According to HSE, Rb₃Ag₂CoF₉ (C2/m) has a size of the largest magnetic moment inside any cobalt atomic sphere of 3.18 μ_B, a size of the largest magnetic moment inside any silver atomic sphere of 0.29 μ_B and a size of the largest magnetic moment inside any fluorine atomic sphere of 0.19 μ_B.
At the r²SCAN level, MgAl₂SnO₆ (R3) shows a maximum thickness-shear electromechanical coupling coefficient k² of 2.4 %, a highest e31,f under substrate clamping of 0.33 C/m² and a maximum piezoelectric energy-harvesting figure of merit (FOM) of 1.2 GPa.
At the HSE level, the (110) surface of MgSb2O6 (P42/mnm) (ending in 3 O over Mg2Sb4O6, from the bulk band edges) shows a surface ionization potential of 9.29 eV.
At the GGA-PBEsol level, IrPtCo₆Si₄ (Pm) (biaxially strained by +1% in the (001) plane) shows an average volume per atom of 11.4 Å³ per atom.
At the r²SCAN level, Lu₃TaO₇ (P1̄) (remark: without LO-TO splitting) shows a highest optical phonon frequency at Γ of 915 cm-1.
At the r2SCAN with HSE06 band edges level, a Ga/Ga₂AsP(001) Schottky contact (remark: this method failed a lab check: a barrier's change between two contacts on one III–V crystal; this method failed a lab check: a barrier's change between two nitrides or other such compounds on Si or Ge) shows an electron Schottky barrier of 1.22 eV and a hole Schottky barrier of 0.59 eV.
According to r²SCAN, Nb₂MoWPt₂Al₁₀ (Fmm2) (pressure: 10 GPa) has an average volume per atom of 14.4 Å³ per atom.
According to r²SCAN, the neutral Si vacancy in D88 pentavanadium trisilicide (Si-rich conditions) has a defect formation energy of 3.89 eV.
According to r²SCAN, LiVSeS (P6₃mc) has an electric field gradient Vzz at Li of -0.029 ×10²¹ V/m², an asymmetry parameter of the electric field gradient at Li of 0.12, an unsigned quadrupole coupling constant (QCC) of Li of 0.028 MHz, a Li NQR frequency ν_NQR (highest line) of 0.014 MHz, an electric field gradient Vzz at V of 3.49 ×10²¹ V/m² and an asymmetry parameter of the electric field gradient at V of 0.55.
At the r²SCAN level, zinc-blende InP (F-43m) shows a bulk elastic modulus of 68 GPa. Experiment gives InP (F-43m) a bulk modulus of 71 GPa (from measured elastic constants).
According to r2SCAN with HSE06's shift, amorphous In₂O₃–Ga₂O₃–Al₂O₃–SnO₂ (47.8 mol% In₂O₃, 16.8 mol% Ga₂O₃, 12.4 mol% Al₂O₃, 23 mol% SnO₂) (remark: a learned potential made the glass) has a refractive index at a wavelength of 633 nm of 2.018.
According to r²SCAN, Ag₄SnSb (P4mm) has a bulk elastic modulus of 78 GPa.